First-principles data

DFT (r2SCAN) predicts that NbRhAuZn [#99] has an ε_2 at 0.5 eV excluding the intraband (Drude) term of 67, an ε_2 at 0.75 eV excluding the intraband (Drude) term of 37, an ε_2 at 1 eV excluding the intraband (Drude) term of 49, an ε_2 at 1.25 eV excluding the intraband (Drude) term of 47, an ε_2 at 1.5 eV excluding the intraband (Drude) term of 30 and an ε_2 at 2 eV excluding the intraband (Drude) term of 23.

r2SCAN+rVV10 predicts that Bi8Se9 [#166] has an E_form of -0.38 eV/atom. When it is measured, the formation enthalpy is -500 kJ/mol (powder, 298 K, EMF of concentration cells).

DFT (r2SCAN) gives Li2SrSnS4 [#121] (T/K = 600) a lattice thermal conductivity of 1.2 W/mK, a lattice contribution to thermal conductivity in the isotopically pure limit of 1.2 W/mK, a polycrystalline lattice thermal conductivity (100 nm grain size) of 1.1 W/mK, a lattice thermal diffusivity of 0.68 mm²/s, a C_V/V of 1.80 MJ/(m³ K) and an anharmonic linewidth/frequency (heat-capacity-weighted, %) of 6.9.

DFT (r2SCAN) gives NbRh2Pt6 [P42/mnm] a Fermi-level DOS projected onto Nb 4d orbitals (per eV per Nb atom) of 0.24, a Fermi-level DOS projected onto Rh 4d orbitals (per eV per Rh atom) of 1.37 and a Fermi-level DOS projected onto Pt 5d orbitals (per eV per Pt atom) of 0.84.

AMSET without the carriers' screening of phonons (r2SCAN's bands fitted to HSE06's, with spin-orbit coupling) predicts that zinc-blende ZnS (temperature: 600, bands: hse06, carriers: electrons, doping: 19) has a μ_e (AMSET, 600 K) of 83 cm2/V·s, an electron drift mobility along the second-best axis at T = 600 K from AMSET of 83 cm2/V·s, a Fröhlich scattering fraction for electrons in the impurity-free crystal at 600 K of 96 %, a polar optical phonon scattering rate of electrons in the pure crystal at 600 K of 91.3 per ps, an electron drift mobility μ computed using AMSET at a carrier density of 10¹⁹ cm⁻³ and 600 K of 60 cm2/V·s and an AMSET n-type conductivity at 600 K for n = 10¹⁹ cm⁻³ of 96 S/cm.

HLE17 gives WCl6 [R-3] (at 3 GPa) a directionally averaged hole effective mass (harmonic mean) of 1.161 m_0.

DFT (r2SCAN) predicts that Y2TiPd3Ga4 [P-4m2] has a Fermi-level DOS projected onto Y 4d orbitals (per eV per Y atom) of 0.62, a Fermi-level DOS projected onto Ti 3d orbitals (per eV per Ti atom) of 1.52, a Fermi-level DOS projected onto Pd 4d orbitals (per eV per Pd atom) of 0.29, a Fermi-level DOS projected onto Ga 4s orbitals (per eV per Ga atom) of 0.052 and a Fermi-level DOS projected onto Ga 4p orbitals (per eV per Ga atom) of 0.50.

r2SCAN + SOC gives Ag2SO4 [#121] a thermoelectric power of the undoped crystal parallel to the a axis at 900 K of -288 μV K⁻¹ and a thermopower S (undoped, c direction, 900 K) of -522 μV K⁻¹.

r2SCAN+U gives ZnCr3O(PO4)3 [#11] an electron effective mass m_e* along the a direction of 2.0 m_0 and an effective electron mass in the b direction of 16 m_0.

DFT-LDA gives AgIn2BiS2 [#119] a D(E) averaged from about 0.2 eV below to about 0.2 eV above E_F of 0.174 states/eV per atom, a Hill shear modulus of 11.35 GPa, a VRH Young's modulus of 31.95 GPa, an elastic modulus C11 of 86.46 GPa, an elastic modulus C12 of 41.86 GPa and an elastic modulus C13 of 50.91 GPa.

DFT (r2SCAN) gives Hf2GaAl [#11] a V/N of 18.5 Å³ per atom.

DFT (r2SCAN) predicts that crystalline Ir3Ru on amorphous ZrO2 with 4.5 O/nm² between them (remark: a learned potential made the glass) has a workfunction of the detached gate metal of 6.129 eV and an unrelaxed W_ad of 2.044 J/m2.

r2SCAN+U gives MgVO3 [#2] a shear modulus μ of 90 GPa.

r2SCAN+U gives Nd2Cu(SO4)2(TeO3)2 [P-1] an electric field gradient (EFG) V_zz at copper nuclei of -18.2 ×10²¹ V/m², an EFG asymmetry (Cu) of 0.27, a Cu quadrupolar coupling constant C_Q (absolute value) of 96.6 MHz, a highest nuclear quadrupole resonance frequency of copper of 48.9 MHz, an electric field gradient (EFG) V_zz at tellurium nuclei of -49.0 ×10²¹ V/m² and an EFG asymmetry (Te) of 0.18.

r2SCAN+U gives Ba2V3O9 [#4] a C46 of -0.3 GPa.

r2SCAN+rVV10 predicts that Ta2RhTe6 [#12] has a 4d orbital population per Rh atom (occupied states) of 8.4, an E_F-referenced center of mass of the occupied Rh 4d partial DOS of -2.60 eV, a 5d orbital population per Ta atom (occupied states) of 4.1, an E_F-referenced center of mass of the occupied Ta 5d partial DOS of -2.33 eV, a 5s orbital population per Te atom (occupied states) of 1.8 and an E_F-referenced center of mass of the occupied Te 5s partial DOS of -11.37 eV.

hybrid DFT (HSE06) gives MgPb2Sn2Se5 [#160] a calculated energy gap of 0.29 eV.

hybrid DFT (HSE06) gives chalcopyrite AgGaS2 [I-42d] (+1.5% uniaxial strain along [001]) (remark: without LO-TO splitting) a highest phonon wavenumber at q = 0 (without LO–TO splitting) of 359 cm⁻¹. In experiments on unstrained AgGaS2 (I-42d), the highest zone-centre phonon is 368 cm⁻¹ (a transverse E mode).

r2SCAN+rVV10 predicts that Sr2Ge2Sb [#127] has a DOS at the Fermi level (SOC included) of 0.24 per eV per atom.

r2SCAN+rVV10 gives BaSrRhAs [#38] a minimum Rh–As interatomic distance of 2.53 Å, a minimum Ba–Rh interatomic distance of 2.94 Å and a minimum Sr–As interatomic distance of 3.02 Å.

r2SCAN shifted to the HSE06 gap gives Na2MgHfO4 [#10] a refractive index (589 nm, 38° from c) of 1.75, a b-axis refractive index at 589 nm of 1.82 and a refractive index at 589 nm for light polarized at 20° to a of 1.84.

r2SCAN with HSE06 band edges gives Mg incorporated on the Na sublattice in Na2Sb4O7 [#15] a zero-phonon line for hole capture in charge state 0 of 2.86 eV, a reorganisation energy λ for hole capture by a centre of charge 0 of 1.63 eV, a ⟨ħω⟩ (h⁺ capture, initial q = 0) of 37 meV, a lower limit of the Huang-Rhys parameter for hole capture at q = 0 of 43.8, a crossing-point barrier for nonradiative multiphonon hole capture by the center in charge state 0 of 0.23 eV and a free-to-bound emission peak (radiative hole capture, initial q = 0) of 1.22 eV.

DFT (r2SCAN) gives Ag5Zn3 [#123] a V/N of 16.0 Å³ per atom.

DFT (r2SCAN) predicts that interstitial C in Ag4Zn3Al2 [P-1] has a binding energy of a single interstitial C atom of -2.72 eV, a relaxation volume of one C interstitial of 10.5 Å3 and a change in total magnetization of the cell upon insertion of one C atom of 0.00 Bohr magnetons.

r2SCAN + SOC gives hole carriers in D03 Cu3Al (remark: The undoped crystal's own electrons and holes change the coefficient by 10 μV/K or more up to 10²¹ per cm³ at 300 K, up to 10²¹ at 600 K and up to 10²¹ at 900 K, and the second set's often at heavier doping and lower temperature too. Those values hang on the overlap, and on giving electrons and holes the same relaxation time. r2SCAN can close a real gap) an absolute Seebeck coefficient S(T = 300 K) at doping level N = 1e+18 cm⁻³ of 0 μV K⁻¹, an absolute Seebeck coefficient S(T = 300 K) at doping level N = 1e+19 cm⁻³ of 0 μV K⁻¹, an absolute Seebeck coefficient S(T = 300 K) at doping level N = 1e+20 cm⁻³ of 0 μV K⁻¹ and an absolute Seebeck coefficient S(T = 300 K) at doping level N = 1e+21 cm⁻³ of 0 μV K⁻¹.

hybrid DFT (HSE06) predicts that LaZn2Al2 [#123] (remark: without LO-TO splitting) has a highest phonon wavenumber at q = 0 (without LO–TO splitting) of 296 cm⁻¹.

r2SCAN+rVV10 predicts that CdZnTeSe [#24] has a constant-volume specific heat capacity at 298 K of 0.250 J/g·K.

DFT (PBEsol) predicts that delafossite ScCuO2 [R-3m] has an electron effective mass m* of 0.66 m_0.

DFT (r2SCAN) predicts that Zr4RhZn3 [#123] has a DOS at E_F of 0.47 per eV per atom.

r2SCAN+rVV10 shifted to the HSE06 gap gives HgTeI [#12] a calculated absorption edge offset above E_g of 0.34 eV, a direct-transition absorption onset at α = 10 × 10⁴ cm⁻¹ of 2.28 eV, a direct absorption coefficient at 589 nm of 7.6 per μm and a maximum theoretical PV efficiency for a 0.5-micrometer-thick absorber (direct absorption only) of 22.1 %.

DFT (r2SCAN) predicts that Ca2RhSbO6 [#14] has a one-dimensional r.m.s. amplitude of vibration of calcium atoms at 0 K of 0.047 Å, a one-dimensional r.m.s. amplitude of vibration of rhodium atoms at 0 K of 0.029 Å, a one-dimensional r.m.s. amplitude of vibration of antimony atoms at 0 K of 0.028 Å and a one-dimensional r.m.s. amplitude of vibration of oxygen atoms at 0 K of 0.056 Å.

hybrid DFT (HSE06) predicts that Ba2Sr(AsO4)2 [#166] has a calculated E_g^dir of 6.45 eV and a calculated band gap including spin-orbit coupling of 6.25 eV.